First-principles data

HSE06 + spin-orbit coupling run on monoclinic YAg(CO3)2 (C2/c), mobile holes (h⁺) (remark: The holes are so heavy that they may hop rather than move in bands, which the calculation assumes) finished: Seebeck coefficient at 300 K and a carrier concentration of 1e+18 cm⁻³ = 798 μV/K, Seebeck coefficient at 300 K and a carrier concentration of 1e+19 cm⁻³ = 599 μV/K, Seebeck coefficient at 300 K and a carrier concentration of 1e+20 cm⁻³ = 401 μV/K, Seebeck coefficient at 300 K and a carrier concentration of 1e+21 cm⁻³ = 204 μV/K
r²SCAN+U run on SrNiF4 (I4/mcm) finished: valence band effective density of states N_v at 300 K = 4.1e+20 cm⁻³, spacing between the uppermost valence band and the next one of like spin = 0.00 eV, splitting between the highest spin-up and highest spin-down valence states = 0.31 eV
r²SCAN+rVV10 run on Fr4AmO4 (C2/m) finished: valence band effective density of states N_v at 300 K = 1.7e+20 cm⁻³, spacing between the uppermost valence band and the next one of like spin = 0.79 eV, splitting between the highest spin-up and highest spin-down valence states = 1.79 eV
QSGW run on melilite-type strontium magnesium disilicate, on the r2SCAN structure finished: calculated energy band gap = 9.39 eV [measured: optical gap 7.29 eV (powder, 10 K, host exciton peak in synchrotron VUV excitation spectrum)]
r²SCAN run on Y2GaSn (Amm2) finished: average volume per atom = 25.7 Å^3/atom
r²SCAN with HSE06 band edges run on monoclinic Sr5Ti2N6 (C2/c), C_N, site 8f at 0.21 0.1 0.43 finished: unpaired electron count at charge 0 = 1, unpaired electron count at charge -1 = 0.00
r²SCAN run on cubic Fe2TaGe (Fm-3m) finished: average partial charge on iron by Bader partitioning = -0.30 e, average partial charge on tantalum by Bader partitioning = 1.00 e, average partial charge on germanium by Bader partitioning = -0.40 e
r²SCAN+rVV10 run on monoclinic MgHg2Te3 (Cc) finished: C11 = 62.3 GPa, C12 = 32.3 GPa, C13 = 28.7 GPa, C22 = 62.6 GPa, C23 = 28.8 GPa, C33 = 67.5 GPa
r²SCAN run on orthorhombic NiGaAl (Pnma) finished: ε_1 at 633 nm = -2.7, Im(ε) at 633 nm = 13
HSE06 run on orthorhombic ordered Mg0.5Zn0.5O (Pna21), Zn 2p3/2 photoelectron line finished: electron binding energy with the valence band edge E_v taken as zero = 1016.11 eV
r²SCAN+U+rVV10 shifted to the HSE06 gap run on trigonal TlYVCl6 (P-31c) finished: direct-transition absorption onset at α = 1 × 10⁴ cm⁻¹ = 4.08 eV, calculated E_onset − E_g = 0.06 eV, direct-transition absorption onset at α = 10 × 10⁴ cm⁻¹ = 5.92 eV, optical absorption coefficient for vertical transitions at a wavelength of 589 nm = 0.00 per μm, ideal solar cell efficiency for a 0.5 μm thick absorber with direct absorption only = 0.0 %
r²SCAN run on VNi (Pmma) finished: interband ε_2 at 0.5 eV = 78, interband ε_2 at 0.75 eV = 51, interband ε_2 at 1 eV = 37, interband ε_2 at 1.25 eV = 42, interband ε_2 at 1.5 eV = 37, interband ε_2 at 2 eV = 32
HSE06 run on orthorhombic lithium thiogallate (LiGaS2) (Pna21) finished: optical dielectric constant = 4.42, optical refractive index = 2.10, birefringence = 0.039, reflectance R (hν < E_g) = 0.126, α_e = 10.2 Å³ per formula unit
r²SCAN run on SrHf0.25Ru0.75O3 (I4/mcm), disordered solid solution (remark: The cell didn't keep the structure that is given, since the atoms of one kind of site moved 0.23 Å together, so its values are those of a distorted form) finished: average Hf–O bond length = 2.05 Å, average Ru–O bond length = 1.99 Å
r²SCAN+rVV10 run on orthorhombic PtAg2(130) (Cmcm) finished: E_vac − E_F = 4.88 eV
PBEsol run on cubic Sr2AgZn (Fm-3m) finished: wavenumber of the lowest-lying optical phonon at the Brillouin zone centre (negative if imaginary) = 60.07 cm⁻¹, λ_ep = 0.465, mean free path of electrons at 300 K = 6.029 nm